DFT results

Compound & Space group & Case & observed & Functional & Remark & Result \\
\hline
MgNi$_2$Pd$_9$Te$_2$ & Pm & - & - & DFT-r2SCAN & - & ρ 10.11 g/cc; decomposition energy (negative if stable) 62 meV per atom; cohesive energy E$_c$ 4.00 eV per atom; DOS(E$_F$) 0.57 per eV per atom \\
AlPd$_2$Ta & P4/mmm & under biaxial strain of -1% in the (001) plane & - & PET-OMat-S (machine-learned potential) & - & lowest zone-centre optic mode frequency (negative when imaginary) 102.0 cm⁻¹ \\
scandium antimonide (100) (Fm-3m)/strontium orthotitanate (001) (I4/mmm) stack & - & - & - & r²SCAN+rVV10 & - & shortest distance across the interface 1.86 Å; interface dipole (ID) 2.23 eV \\
Cd2BiSbO6 & R-3 & - & - & DFT-r2SCAN & - & strong-absorption onset (α = 10 μm⁻¹) 3.101 eV; power reflection coefficient at 589 nm 16.84 %; n at 589 nm 2.392; extinction coefficient κ (λ = 589 nm) 0.000; n at 193 nm 2.052; extinction coefficient κ (λ = 193 nm) 1.118 \\
AgScSe$_2$ & R-3m & - & - & DFT-PBEsol & - & atomic volume 21 Å³ per atom \\
V3Hf on amorphous ZrO2 & - & - & - & r²SCAN with HSE06 band edges & a learned potential made the glass; doubtful & hole injection barrier 4.17 eV \\
C40 tantalum disilicide & P6$_4$22 & - & - & r²SCAN, intrinsic part, bands filled at 300 K & - & r²SCAN intrinsic SHC for a spin current polarized along its flow direction 170 ħ/e S/cm; σ$_{SH}$ (r2SCAN) 1 ħ/e S/cm \\
Au$_4$Ba$_2$Ge$_3$Zn & P-4m2 & - & - & DFT-r2SCAN & - & elastic tensor component C$_{11}$ 120 GPa; elastic tensor component C$_{12}$ 35.9 GPa; elastic tensor component C$_{13}$ 60.8 GPa; elastic tensor component C$_{33}$ 102 GPa; elastic tensor component C$_{44}$ 35.5 GPa; elastic tensor component C$_{66}$ 17.0 GPa \\
MgO$_5$Te$_2$ & Pbcn & interstitial Te & - & DFT-HSE06 & further charges may be stable & charge-state transition level (4+/2+) referenced to the VBM 0.54 eV; charge-state transition level (4+/2+) under the CBM 2.83 eV; charge-state transition level (2+/0) referenced to the VBM 1.23 eV; charge-state transition level (2+/0) under the CBM 2.14 eV; charge-state transition level (0/2-) referenced to the VBM 2.03 eV; charge-state transition level (0/2-) under the CBM 1.33 eV \\
Cd$_3$Cl$_8$V & R-3m & - & - & r²SCAN+U+rVV10 & - & calculated energy gap 2.4 eV \\
rutile-type iridium oxide & - & +3% strain applied along the [001] axis & unstrained IrO2 (P42/mnm): volume = 10.68 Å³/atom (diffraction) & SevenNet-0 (machine-learned potential) & - & atomic volume 11 Å³ per atom \\
EuO$_8$P$_2$Tc & C2/m & - & - & DFT-r2SCAN & - & density of electronic states at ε$_F$ 0.28 per eV per atom \\
4H-barium ruthenate & - & Fe-for-Ru substitution, 1 in every 8 substituted & - & DFT-PBEsol & - & mean density of states in a window of roughly ±0.4 eV centred on E$_F$ 0.532 states/eV per atom; spin polarisation near the Fermi level 1.89 %; net spin magnetic moment per cell 3.535 μ_B; largest atomic spin magnetic moment 3.333 μ_B \\
Ge$_2$HfSc & Amm2 & - & - & DFT-r2SCAN & - & elastic shear modulus 64.5 GPa; Young modulus 163 GPa; Poisson ratio 0.26; ρ 8.26 g/cc; incompressibility K 116 GPa; universal anisotropy index A^U 2.1 \\
C$_6$H$_5$O$_4$N$_3$ & P-1 & - & - & r²SCAN+rVV10 & - & ρ 1.75 g/cc; decomposition energy (negative if stable) 564 meV per atom; cohesive energy E$_c$ 4.75 eV per atom \\
La2Rh6BC & Fm-3m & on the lattice of Sm2Rh6BC & - & MACE-MPA-0 (machine-learned potential) & - & lowest zone-centre optic mode frequency (negative when imaginary) 82.75 cm⁻¹ \\
AsNiP & Pmn2$_1$ & - & - & DFT-r2SCAN & - & ε′(633 nm) 12; ε$_2$ at 633 nm 32 \\
Sr3B6O11F2 & P21 & holes & - & HSE06+SOC & The holes are so heavy that they may hop rather than move in bands, which the calculation assumes & (S²σ/τ)_max at room temperature 1.8 ×10¹⁰ W/(m K² s); (S²σ/τ)_max at T = 600 K 1.1 ×10¹⁰ W/(m K² s); (S²σ/τ)_max at T = 900 K 0.87 ×10¹⁰ W/(m K² s) \\
AlO$_3$Si & P-31m & - & - & DFT (LDA) & doubtful: it includes the strain energy of another functional's geometry & ΔE$_f$ -3.0 eV per atom \\
PuRh3B2 & P6/mmm & - & - & DFT-r2SCAN & - & 6d orbital population per Pu atom (occupied states) 2.2; mean energy of the filled plutonium 6d states measured from the Fermi level -3.30 eV; 5f orbital population per Pu atom (occupied states) 5.4; mean energy of the filled plutonium 5f states measured from the Fermi level -0.99 eV; 4d orbital population per Rh atom (occupied states) 8.1; mean energy of the filled rhodium 4d states measured from the Fermi level -3.55 eV \\
KNbS$_2$ & P6$_3$/mmc & - & - & r²SCAN with HSE06 band edges & - & p-type pinning energy E$_{pin}$(p) − E$_{VBM}$ -3.21 eV; E$_C$ − E$_F$ at the n-type dopability limit 1.51 eV \\
Y2GeMoO8 & I-4 & - & - & DFT-r2SCAN & - & rate of change of the band gap with pressure 11.6 meV/GPa; calculated dE_g/d ln V -1.79 eV; calculated volume deformation potential of the minimum direct band gap -2.51 eV; incompressibility K 154 GPa \\
niobium carbide (100) (Fm-3m)/tungsten (100) (Pm-3n) stack & - & - & - & r²SCAN+rVV10 & - & ideal work of separation (W$_{sep}$) 3.95 J/m^2; shortest distance across the interface 2.22 Å; contact potential difference V$_{CPD}$ -1.46 eV \\
At$_2$GeY$_2$ & R-3m & - & - & r²SCAN+rVV10 & - & 6p orbital population per At atom (occupied states) 5.2; At 6p-band center vs. VBM (occupied states) -3.15 eV \\